Calculated properties

NaTiCl2F2 [C2/c] by r2SCAN+U → electric field gradient Vzz at Na 0.78 ×10²¹ V/m², Na-site field-gradient asymmetry parameter 0.87, magnitude of CQ(Na) 1.95 MHz, highest Na NQR frequency 1.09 MHz, electric field gradient Vzz at Ti -2.48 ×10²¹ V/m², Ti-site field-gradient asymmetry parameter 0.16
Ti4Cr2In5 [P2/m] by r²SCAN → electronic DOS at the Fermi energy 0.45 per eV per atom
Ta2CoRh3 [P-1] by PBEsol → average volume per atom 14 Å3/atom
C16H13ClN2O3 [Cc] by r²SCAN → r2SCAN band gap without spin-orbit coupling 2.54 eV
C9H10ClNO2 [P-1, #2] by r2SCAN+rVV10 → bulk elastic modulus 15 GPa
aluminum tin telluride (Al4SnTe7) [Pmn2_1, #31] by r2SCAN+rVV10 → electron effective mass me* along the c direction 0.39 mₑ, electron effective mass along b 2.7 mₑ, electron m* (∥ a) 2.9 mₑ
C8H6N2O2S4 [P-1] by rVV10 → average volume per atom 12 Å3/atom; vs measured: volume 12.81 Å³/atom (298 K, diffraction)
RaMgPH [P3m1], on the lattice of RaMgAsH by PET-MAD-S 1.6 (machine-learned potential) → wavenumber of the lowest-lying optical phonon at the Brillouin zone centre (negative if imaginary) 93.96 cm-1
Ag2CuFeO4 [P2/m] by r2SCAN+U → single-crystal elastic constant C11 217 GPa, single-crystal elastic constant C12 82.1 GPa, single-crystal elastic constant C13 96.0 GPa, single-crystal elastic constant C22 221 GPa, single-crystal elastic constant C23 95.4 GPa, single-crystal elastic constant C33 414 GPa
intermetallic LaNiGa2Al4 [P4/mmm, #123] by r²SCAN → shortest Ga–Ga distance 2.44 Å, shortest Ni–Al bond length 2.48 Å, shortest La–Ga bond length 3.21 Å
intermetallic La2MgCu3Zn4 [P-4m2, #115] by r²SCAN → unscreened Drude plasma frequency ħω_p 5.01 eV, smallest principal value of unscreened ħω_p 4.33 eV, lowest plasmon excitation energy 12.19 eV, Q_LSP (−ε′/ε″) at 633 nm 0.59, absorptance averaged over the solar spectrum in the opaque limit 30 %, fraction of daylight transmitted by a 10-nm-thick film 32 %
BeGeAs2 [I-42d, #122] by r²SCAN → cV(298 K) 0.367 J g⁻¹ K⁻¹